formula  symmetry  case  functional  result  measured
Ba2PdPH  #11  -  PET-OMAD-S (machine-learned potential)  formation energy per atom -0.82 eV per atom  -
Ta3Mo3N4  #38  -  GGA-PBEsol  formation energy per atom -0.89 eV per atom  -
Ag3PdF6  #14  -  r2SCAN meta-GGA  m_h* along b 1.6 mₑ; hole effective mass at 19° from the a axis 1.8 mₑ; hole effective mass m_h* at 19° from the (001) normal 2.8 mₑ  -
Mg2Ag7ZnSb2  Cmmm  -  r2SCAN meta-GGA  absorptive part of the interband relative permittivity at 0.5 eV 60; absorptive part of the interband relative permittivity at 0.75 eV 45; absorptive part of the interband relative permittivity at 1 eV 37; absorptive part of the interband relative permittivity at 1.25 eV 29; absorptive part of the interband relative permittivity at 1.5 eV 26; absorptive part of the interband relative permittivity at 2 eV 17  -
GaSiO3  #162  at 600 kelvin  r2SCAN meta-GGA  50% quantile of the κ_L-weighted phonon frequency distribution for a 100 nm grain size 107 cm-1; 90% quantile of the κ_L-weighted phonon frequency distribution for a 100 nm grain size 400 cm-1  -
K3NaAg2As2  #6  -  r2SCAN+rVV10  energy spacing of the two uppermost valence bands 0.16 eV  -
Hf3Fe2Si3  #63  -  r2SCAN meta-GGA  C11 270 GPa; C12 144 GPa; C13 84.9 GPa; C22 250 GPa; C23 67.0 GPa; C33 319 GPa  -
Hf2NbMn  #123  -  r2SCAN + SOC  orbital moment per Mn atom (M ∥ a) -0.052 μ_B  -
SrGe2O5  #2  -  r2SCAN meta-GGA  α_e 1.68; electron polaron binding energy 114 meV; electron polaron mass 0.48 mₑ; Fröhlich coupling constant α for holes 5.27; E_bind of the hole polaron 383 meV; mean polar LO phonon energy 67 meV  -
GdAl3(BO3)4  C2  -  HSE06 hybrid DFT  calculated direct band gap 7.10 eV  GdAl3(BO3)4 (R32): optical gap 7.08 eV (UV transmission cut-off edge)
FrGaO2  I-42d  -  r2SCAN meta-GGA  lowest optical-branch frequency at the BZ center (negative for an imaginary mode) 54.11 cm-1; direction-averaged optical dielectric constant 3.521; n_avg (long-wavelength limit, mean over directions) 1.877; birefringence (n_e − n_o) -0.010  -
LaNd5N6  C2/m  -  r2SCAN meta-GGA  first-neighbor distance r(Nd–N) 2.56 Å; first-neighbor distance r(La–N) 2.61 Å  -
Ag2Mn3(P2O7)2  #2  -  r2SCAN+U shifted to the HSE06 gap  lowest photon energy with direct absorption coefficient α_dir ≥ 1 μm⁻¹ 4.61 eV; calculated excess of the optical onset over the energy gap 1.14 eV; lowest photon energy with direct absorption coefficient α_dir ≥ 10 μm⁻¹ 6.61 eV; direct contribution to the absorption coefficient at 589 nm 0.00 per μm; theoretical maximum power conversion efficiency of a 0.5 μm thick solar cell from direct absorption 0.1 %  -
Rh4Zn2GaSi  #123  -  r2SCAN meta-GGA  ρλ product along the least favorable axis 20.8 ×10⁻¹⁶ Ω m²  -
CsRbFe2Cl8  #12  -  r2SCAN+U+rVV10  hole eff. mass (9° from bc-plane normal) 2.1 mₑ; m_h* along b 4.2 mₑ; hole effective mass at 9° from the c axis 7.4 mₑ  -
Ba2Cu4SnGe3  C222  Sb substituting for Ge (4-fold site), 1 in 9  r2SCAN meta-GGA  DOS near E_F (about ±0.4 eV) 0.483 states/eV per atom  -